hcp Os: calculated and measured properties

### C33
| source | value | notes |
|---|---|---|
| revPBE | 805 GPa | calculated |
| MACE-MPA-0 (machine-learned potential) | 897.8 GPa | calculated |
| rev-vdW-DF2 | 846 GPa | calculated |
| PBE | 825.4 GPa | calculated |
| BEEF-vdW | 803 GPa | calculated |
| HSEsol | 999 GPa | calculated |
| r²SCAN | 889 GPa | calculated |
| PBEsol | 891.8 GPa | calculated |
| PET-OMAD-S (machine-learned potential) | 808.1 GPa | calculated |
| PBE0 | 954 GPa | calculated |
| SCAN | 949 GPa | calculated |
| HSE06 | 954 GPa | calculated |
| optB88-vdW | 803 GPa | calculated |
| LDA | 919 GPa | calculated |
| measured | 819.9 GPa | single crystal, 300 K |

### Shear modulus
| source | value | notes |
|---|---|---|
| LDA | 290 GPa | calculated |
| PBEsol | 280.4 GPa | calculated |
| r²SCAN | 280 GPa | calculated |
| HSE06+D3 | 329 GPa | calculated |
| BLYP | 220 GPa | calculated |
| r2SCAN0 | 324 GPa | calculated |
| RPBE | 255 GPa | calculated |
| PBE | 262 GPa | calculated |
| PET-OMAD-S (machine-learned potential) | 238.3 GPa | calculated |
| rVV10 | 248 GPa | calculated |
| HSE06 | 305 GPa | calculated |
| PBE0 | 311 GPa | calculated |
| LAK | 269 GPa | calculated |
| vdW-DF-cx | 278 GPa | calculated |
| measured | 275.2 GPa | single crystal, Hill average of measured single-crystal constants |

### Cohesive energy
| source | value | notes |
|---|---|---|
| PBE | 8.41 eV/atom | calculated |
| r2SCAN+rVV10 | 8.6 eV/atom | calculated |
| r²SCAN | 8.12 eV/atom | calculated |
| measured | 8.17 eV per atom | 0 K |
| measured | 787 kJ/mol, or 8.16 eV per atom | sublimation enthalpy at 298 K |

### Debye temperature
| source | value | notes |
|---|---|---|
| MACE-MPA-0 (machine-learned potential) | 496.3 K | calculated |
| PBE0 | 507 K | calculated |
| BEEF-vdW | 464 K | calculated |
| PET-OMAD-S (machine-learned potential) | 444.6 K | calculated |
| HSE06 | 502 K | calculated |
| revPBE | 463 K | calculated |
| r²SCAN | 482 K | calculated |
| BLYP | 432 K | calculated |
| PBEsol | 482.3 K | calculated |
| MS2 | 491 K | calculated |
| optB86b-vdW | 470.8 K | calculated |
| LDA | 489 K | calculated |
| PBE | 467 K | calculated |
| HSE06+D3 | 519 K | calculated |
| measured | 500 K | hexagonal |
| measured | 467 K | compiled low-temperature limit |
| measured | 477 K | from elastic constants, ultrasonic elastic constants extrapolated to 0 K |
| measured | 500.15 K | - |

### Entropy at 300 K
| source | value | notes |
|---|---|---|
| PET-OMAD-S (machine-learned potential) | 31.18 J/(K mol Os) | calculated |
| r²SCAN | 32.1 J/(K mol Os) | calculated |
| PBE | 32.91 J/(K mol Os) | calculated |
| PBEsol | 31.86 J/(K mol Os) | calculated |
| measured | 32.6 J/(mol K) | standard entropy, hcp, 298 K |
| measured | 33 J/(mol K) | standard entropy, 298 K |
| measured | 32.635 J/(mol K) | standard entropy, hcp, 298.15 K |

### Thermal expansion at 300 K
| source | value | notes |
|---|---|---|
| PBE | 5.122 10⁻⁶/K | calculated |
| PET-OMAD-S (machine-learned potential) | 3.755 10⁻⁶/K | calculated |
| r²SCAN | 4.819 10⁻⁶/K | calculated |
| PBEsol | 4.717 10⁻⁶/K | calculated |
| measured | 4.7 10⁻⁶/K | polycrystal, 273 to 373 K |
| measured | 5.1 10⁻⁶/K | polycrystal, 298 K, CRC Handbook value |
| measured | 4.68 10⁻⁶/K | hcp, 293 K |

### Transverse speed of sound
| source | value | notes |
|---|---|---|
| r²SCAN | 3.511 km/s | calculated |
| PET-OMAD-S (machine-learned potential) | 3.235 km/s | calculated |
| LDA | 3.54 km/s | calculated |
| rev-vdW-DF2 | 3.46 km/s | calculated |
| PET-OMat-S (machine-learned potential) | 3.308 km/s | calculated |
| PBEsol | 3.514 km/s | calculated |
| rVV10 | 3.4 km/s | calculated |
| r2SCAN+D3 | 3.56 km/s | calculated |
| BLYP | 3.22 km/s | calculated |
| vdW-DF-cx | 3.51 km/s | calculated |
| OFR2 | 3.48 km/s | calculated |
| optB88-vdW | 3.38 km/s | calculated |
| SCAN | 3.61 km/s | calculated |
| PBE | 3.44 km/s | calculated |
| measured | 3340 m/s, or 3.34 km/s | hcp |

### Resistivity at 300 K
| source | value | notes |
|---|---|---|
| PBEsol + spin-orbit coupling | 7.7 μΩ cm | calculated |
| PBEsol | 6.905 μΩ cm | calculated |
| r²SCAN | 7.329 μΩ cm | calculated |
| measured | 9.5 μΩ cm | hexagonal, 298 K |

### C13
| source | value | notes |
|---|---|---|
| PBE | 226.3 GPa | calculated |
| PBE0 | 250 GPa | calculated |
| r2SCAN+D3 | 238 GPa | calculated |
| LDA | 249 GPa | calculated |
| r2SCAN+D4 | 238 GPa | calculated |
| PET-OMat-S (machine-learned potential) | 213.1 GPa | calculated |
| PBEsol | 247.9 GPa | calculated |
| revPBE+D3 | 226 GPa | calculated |
| optB86b-vdW | 228 GPa | calculated |
| OFR2 | 241 GPa | calculated |
| SCAN | 261 GPa | calculated |
| r²SCAN | 236 GPa | calculated |
| HSE06 | 249 GPa | calculated |
| AM05 | 241 GPa | calculated |
| measured | 217.8 GPa | single crystal, 300 K |

### Volume
| source | value | notes |
|---|---|---|
| revTPSS | 13.86 Å³/atom | calculated |
| r2SCAN0 | 13.67 Å³/atom | calculated |
| PBE+rVV10L | 14.2 Å³/atom | calculated |
| vdW-DF2 | 15.34 Å³/atom | calculated |
| LDA | 13.69 Å³/atom | calculated |
| HSE06 | 13.8 Å³/atom | calculated |
| PBE0 | 13.81 Å³/atom | calculated |
| PET-OMAD-S (machine-learned potential) | 13.88 Å³/atom | calculated |
| PBEsol | 13.9 Å³/atom | calculated |
| r2SCAN+D3 | 13.9 Å³/atom | calculated |
| RPBE | 14.42 Å³/atom | calculated |
| optB88-vdW | 14.36 Å³/atom | calculated |
| r²SCAN | 14.01 Å³/atom | calculated |
| PBE | 14.27 Å³/atom | calculated |
| measured | 13.98 Å³/atom | diffraction |
| measured | 13.99 Å³/atom | diffraction |